Computed values

## PtSSe₅Sn₂ (space group Cm)
rVV10 results
remark: doubtful
mean electron mass: 0.13 electron masses

## LiCaBN2 (space group I-4m2)
PET-MAD-S 1.6 (machine-learned potential) results
lowest optical phonon at the zone centre (negative if imaginary): 91.79 cm⁻¹

## wurtzite indium(III) arsenide (space group P6₃mc), +1% uniaxial strain parallel to [112̄0]
HSE06 results
volume: 28.6 Å³ per atom
lab value: unstrained InAs (F-43m): volume 27.79 Å³/atom (diffraction)

## VMoCr2 (space group F-43m)
r²SCAN results
states at the Fermi level: 0.91 per eV per atom

## Ac₂CeO₆Y (space group P2₁/c)
r²SCAN+U results
sizes of spin moments (with spin-orbit coupling, Ce): 0.92 μB
net spin moment (with spin-orbit coupling): 0.99 μB per formula unit

## AlCl₆Co (space group C2)
r²SCAN+U+rVV10 shifted to the HSE06 gap results
refractive index at 589 nm (perpendicular to the ab plane): 2.00
refractive index at 589 nm (along a): 2.12
refractive index at 589 nm (along b): 2.12

## P₂Pd₇Te (space group I4/mmm)
r²SCAN results
width of hyperbolic range: 0.00 eV
mean interband ε2 from 800 to 2500 nm: 40

## In3Te3I (space group Pnma)
r²SCAN+rVV10 results
energy of formation: -0.49 eV per atom

## Na₂Mg(SeO₄)₂·2H₂O (space group P1̄), positive charge carriers (holes)
r²SCAN + spin-orbit coupling results
remark: The holes are so heavy that they may hop rather than move in bands, which the calculation assumes
highest power factor over relaxation time (300 K): 8.7 ×10¹⁰ W/(m K² s)
highest power factor over relaxation time (600 K): 11 ×10¹⁰ W/(m K² s)
highest power factor over relaxation time (900 K): 10 ×10¹⁰ W/(m K² s)

## In₄LaNi(110) (space group Cmcm), NSP calculation
r²SCAN results
work function: 3.59 eV

## Ga₅In (space group Immm)
r²SCAN results
energy of formation: 0.10 eV per atom

## AuCaLi (space group Imm2)
HSE06 results
lowest optical phonon at the zone centre (negative if imaginary): 52.26 cm⁻¹